{"formula": "Tl2Hg3Te4", "sg": "C2/c", "experiment": "optical gap 0.9 eV (at an unstated temperature)", "xc": "HSEsol", "computed smallest valence-to-conduction band separation at the same k-point [eV]": 1.15}
{"formula": "Ba3Fe2WO9", "sg": "P63mc", "xc": "r2SCAN+U", "ΔE_f [eV per atom]": -2.6}
{"formula": "SiO₂(10-10) (P3₂21)/AgInS₂(101) (I-42d) interface", "xc": "r2SCAN+rVV10 with HSE06 band edges", "VBO (film relative to the substrate) [eV]": -2.92, "CBO (film relative to the substrate) [eV]": 3.49}
{"formula": "Na₃FeTe₂O₉", "sg": "C2/m", "xc": "r2SCAN+U", "energy above the convex hull [meV/atom]": 99, "ρ [g/cm^3]": 5.02, "ΔE_f with SOC [eV per atom]": -1.494}
{"formula": "Mn₆S₄SeTe", "sg": "Cm", "case": "at the lattice parameters of Cd₆S₄SeTe", "xc": "r2SCAN+rVV10", "magnetic moment [μB/atom]": 2.5}
{"formula": "Sr3Ag3Zn8", "sg": "Immm", "xc": "r2SCAN", "DOS(E_F) [per eV per atom]": 0.45}
{"formula": "GeS2", "sg": "Fdd2", "xc": "HSE06", "remark": "doubtful: it relaxed to a cell whose proportions differ from the given one's by over 8%", "computed smallest valence-to-conduction band gap at the same k-point [eV]": 3.606}
{"formula": "Pd3NiSn2Sb6", "sg": "R-3", "case": "+1.5% biaxial strain in the (10-10) plane, other dimensions held", "xc": "r2SCAN", "mean NN distance [Å]": 2.657, "minimum distance from Sn to its nearest neighbors [Å]": 2.696, "longest center-to-vertex distance in the Sn coordination polyhedron [Å]": 2.912}
{"formula": "Sc₂FeIn", "sg": "P4/mmm", "xc": "LDA", "ΔE_f [eV per atom]": -0.4}
{"formula": "BaLaCuSeS₂", "sg": "Cmcm", "xc": "r2SCAN + spin-orbit coupling", "Seebeck coefficient along a at zero doping and T = 900 K [μV/K]": -550, "undoped thermopower at 900 K with ∇T along b [μV/K]": -712, "S_c (undoped, 900 K) [μV/K]": -553}
{"formula": "Sc₄Pd₂In₅", "sg": "P2/m", "xc": "r2SCAN", "mean atomic volume [Å3/atom]": 21}
{"formula": "ZnSc₆S₄", "sg": "Cmcm", "xc": "r2SCAN", "(ρλ)_max (worst transport axis) [×10⁻¹⁶ Ω m²]": 30.0}
{"formula": "NaBa₃NbO₆", "sg": "R-3c", "xc": "r2SCAN", "main component V_zz of the EFG tensor at O [×10²¹ V/m²]": -0.64, "O quadrupolar asymmetry parameter η_Q": 0.69, "O NQCC (absolute value) [MHz]": 0.394, "highest pure quadrupole resonance frequency of oxygen [MHz]": 0.110}
{"formula": "Pd₃Cu₂Au₄Sn", "sg": "R-3m", "case": "(0001) facet", "xc": "r2SCAN+rVV10", "specific surface energy [J m⁻²]": 1.5}
{"formula": "MgSnAsP", "sg": "I2₁2₁2₁", "case": "Li incorporated on the Mg sublattice", "xc": "HSE06", "(0/1-) acceptor level above the valence band [eV]": 0.04, "(0/1-) acceptor level below the conduction band [eV]": 1.67}
{"formula": "RbK3H4", "sg": "Pm-3m", "xc": "r2SCAN", "energy above the convex hull [meV/atom]": 7, "cohesive energy [eV per atom]": 1.86, "ρ [g/cm^3]": 1.80}
{"formula": "MgZnTe2", "sg": "I-42d", "case": "at 300 K", "xc": "r2SCAN+rVV10", "lattice thermal conductivity (κ_l) along [100] [W/m-K]": 12, "phonon thermal conductivity along b [W/m-K]": 12, "lattice thermal conductivity along the c axis [W/m-K]": 12}
{"formula": "Fe₄CoB₂P", "sg": "I4/mcm", "xc": "r2SCAN", "unscreened plasma frequency [eV]": 3.59, "root-mean-square Fermi velocity [×10⁵ m/s]": 2.42, "product of resistivity and mean free path [×10⁻¹⁶ Ω m²]": 12.5, "ħω_p,min [eV]": 3.29, "highest plasma frequency ω_p in any direction [eV]": 3.72, "ρλ along the most favorable axis [×10⁻¹⁶ Ω m²]": 11.9}
{"formula": "GaIr(BO₃)₂", "sg": "R-3", "xc": "HSE06", "computed smallest valence-to-conduction band separation at the same k-point [eV]": 4.43, "bandgap calculated with spin–orbit coupling (SOC) [eV]": 4.23}
{"formula": "La4P3Se", "sg": "Cmmm", "xc": "r2SCAN+rVV10", "bulk elastic modulus [GPa]": 79}
{"formula": "NbRh₂Pd", "sg": "P4/mmm", "xc": "r2SCAN", "density of states N(E) averaged over approximately E_F ± 0.4 eV [states/eV per atom]": 0.631}
{"formula": "ordered In₀.₂₅Al₀.₅Ga₀.₂₅As₀.₅Sb₀.₅", "sg": "Pm", "case": "-1.5% biaxial strain parallel to (010)", "xc": "r2SCAN", "frequency of the lowest Γ-point optical mode (negative values denote imaginary frequencies) [cm^-1]": 42.02}
{"formula": "Ti₂MoSn", "sg": "P4₂/mmc", "xc": "PET-OMat-S (machine-learned potential)", "remark": "doubtful: the cell is unstable against strain in DFT", "Voigt–Reuss–Hill shear modulus [GPa]": 58.98, "modulus of elasticity (Hill average) [GPa]": 155.7, "C11 [GPa]": 237.8, "C12 [GPa]": 89.95, "C13 [GPa]": 89.36, "C33 [GPa]": 287.7}
{"formula": "Ga₂GeSi₂Te₃", "sg": "R3m", "xc": "rev-vdW-DF2", "ρ [g/cm^3]": 4.83, "ΔE vs. competing phases [meV/atom]": 50}
{"formula": "CsV₂O₅", "sg": "P2₁/c", "xc": "r2SCAN+U", "effective mass of electrons along the crystallographic b axis [m_0]": 8.8, "electron effective mass at 2° from c* [m_0]": 15}
{"formula": "RbKSiSeS₂", "sg": "C2/m", "xc": "r2SCAN+rVV10", "CBM effective mass [m_0]": 0.89}
{"formula": "CaZn2As2", "sg": "P-3m1", "case": "O on As's site, in the growth that favours it most", "xc": "r2SCAN with HSE06 band edges", "defect formation energy with E_F halfway between the VBM and CBM [eV]": 2.04}
{"formula": "TiSnTeS3", "case": "sheet", "xc": "PBEsol", "remark": "doubtful", "WF [eV]": 5.6}
{"formula": "Co₄ZrTaSi₄", "sg": "Cmmm", "case": "(001) plane strained biaxially by +1.6%, remaining dimensions unchanged", "xc": "PBEsol", "frequency of the lowest Γ-point optical mode (negative values denote imaginary frequencies) [cm^-1]": 98.28}
{"formula": "ZnAl₂Te₃Se", "sg": "P1", "xc": "r2SCAN+rVV10 shifted to the HSE06 gap", "computed onset energy in excess of the band gap E_g [eV]": 0.21, "photon energy hν at the 10 per micron onset of direct absorption [eV]": 3.34, "α_direct at λ = 589 nm [per μm]": 0.00, "maximum theoretical PV efficiency for a 0.5-micrometer-thick absorber (direct absorption only) [%]": 8.6}
{"formula": "NiMn₃Cr₈S₁₆", "sg": "R3m", "xc": "r2SCAN", "n-type DOS effective mass [m_0]": 6.5, "effective DOS N_c (T = 300 K) [per cm³]": 4.1e+20, "energy separation to the next conduction band of the same spin [eV]": 0.04, "spin splitting between the conduction band edges [eV]": 0.78, "effective mass of a hole (m*_h) [m_0]": 3.3, "m_h* (DOS) [m_0]": 3.8}
{"formula": "TlAgF₅", "sg": "Immm", "xc": "r2SCAN", "c-axis hole effective mass [m_0]": 1.6, "m*_h,b [m_0]": 7.6, "effective mass of holes in the a direction [m_0]": 8.3}